First-principles data

- Ce3PuO8 [Cmmm]: r²SCAN+U distance to the convex hull 2 meV/atom, crystal density 8.21 g/cm^3
- 2H-tungsten(IV) selenide [P6₃/mmc], complex formed by a Se monovacancy and a W monovacancy: hybrid DFT (HSE06) (remark: a lower state of v_Se–v_W(-1) may be missing) binding energy (energy cost of separating the pair) for Fermi level in the middle of the gap 2.24 eV
- TiCuAl2 [P4/mmm]: DFT (r2SCAN) unit cell dimension a 3.926 Å, cell parameter along the c axis 3.751 Å, crystal density 4.749 g/cm^3, average nearest-neighbor distance 2.715 Å
- AgRb₂As₃Se₆ [P2₁/c], N atom occupying a Se lattice site, 4e site, x = 0.22, y = 0.11, z = 0.92, in the growth limit that most favours the defect: r²SCAN+rVV10 with HSE06 band edges (remark: further charges may be stable) defect formation energy at the valence band maximum (q = +1) 3.17 eV, defect formation energy at the valence band maximum (q = -1) 3.37 eV
- quartz (silicon dioxide) [P3₂21], complex formed by a N atom occupying an O lattice site and interstitial Li: hybrid DFT (HSE06) (remark: the host may rearrange around N_O–Li_i(-2); some electrons of N_O–Li_i(-2) may be the host's own) (2−/0) charge transition level above the VBM 7.60 eV, (2−/0) charge transition level below the CBM 0.18 eV
- hexagonal tungsten monocarbide [P6̄m2]: BEEF-vdW G_iso 282 GPa, polycrystalline Young's modulus E 679 GPa, Poisson coefficient ν in the isotropic approximation 0.204, single-crystal elastic constant C11 699 GPa, single-crystal elastic constant C12 228 GPa, single-crystal elastic constant C13 165 GPa; vs experiment: shear modulus = 304 GPa (polycrystal, ultrasonic velocities to 14 GPa), Young's modulus = 720 GPa (hexagonal), Poisson's ratio = 0.22 (hexagonal), C11 = 720 GPa (single crystal, ultrasonic pulse-echo), C12 = 254 GPa (single crystal, ultrasonic pulse-echo), C13 = 267 GPa (single crystal)
- RuK₂Br₄Cl₂ [C2/m]: r²SCAN+rVV10 shifted to the HSE06 gap n(589 nm) at 16° from c 2.22, refractive index along the b axis at 589 nm 2.26, index of refraction at 589 nm along a principal axis tilted 23° from a 2.36
- ScBr₂Cl [C2/m]: r²SCAN+rVV10 K/μ 1.79, longitudinal sound velocity 2.78 km/s, transverse speed of sound 1.58 km/s, mean acoustic wave velocity 1.75 km/s, Debye temperature (ΘD) 170 K, minimum lattice thermal conductivity 0.35 W/(m K)
- AgAl3As2Te2 [P-4m2], -0.8% biaxial strain in the (100) plane: DFT (r2SCAN) (remark: doubtful) ε∞ (isotropic average) 8.000, directionally averaged long-wavelength refractive index 2.829
- Bi₂NiHo₆ [P6̄2m]: DFT (r2SCAN) formation enthalpy -0.61 eV atom⁻¹
- In₄PtIrBa₂ [Amm2], under uniaxial strain of +2% in the [010] direction: DFT (r2SCAN) cell volume per atom 26.7 Å^3/atom
- Y₁₀Si₃Sb₃ [P6̄2m]: DFT (r2SCAN) bare intraband plasma frequency ħω_p 2.31 eV, minimum unscreened plasma energy over polarizations 2.16 eV, energy of the lowest-lying plasmon 14.39 eV, solar absorptance of an opaque sample 55 %, visible transmittance T_vis at a film thickness of 10 nm 35 %, bandwidth of hyperbolic dispersion 0.00 eV
- PdZnCuO₄ [Imma], temp. 300 K: DFT (r2SCAN) phonon thermal conductivity (κph) 25 W/(m K), κL (isotopically pure) 26 W/(m K), κph with boundary scattering for 100 nm grains 11 W/(m K), phonon thermal diffusivity Dph 8.8 mm²/s, CV per unit volume 2.90 MJ/(m³ K), specific-heat-weighted anharmonic phonon linewidth in percent of frequency 0.94
- hexagonal molybdenum monophosphide, sheared by +3% between the [0001] and [112̄0] axes: DFT (PBEsol) density of states N(E) averaged over approximately EF ± 0.2 eV 0.386 states/eV per atom, ⟨vF⟩ 6.264 10⁵ m/s, directionally averaged bare plasma frequency 5.537 eV, bulk resistivity × MFP, directional mean 11.14 10⁻¹⁶ Ω m², energy difference ΔE with respect to the unstrained lattice 7.162 meV/atom, tangential stress 5.442 GPa
- Ni₄MgAs₂ [P4₂/mnm]: DFT (r2SCAN) Fermi-level density of states 0.50 per eV per atom
- tetragonal PbTiO3 [P4mm]: r²SCAN+U formation enthalpy -2.55 eV atom⁻¹; vs experiment: formation enthalpy = -1198.7 kJ/mol (macedonite, 298.15 K)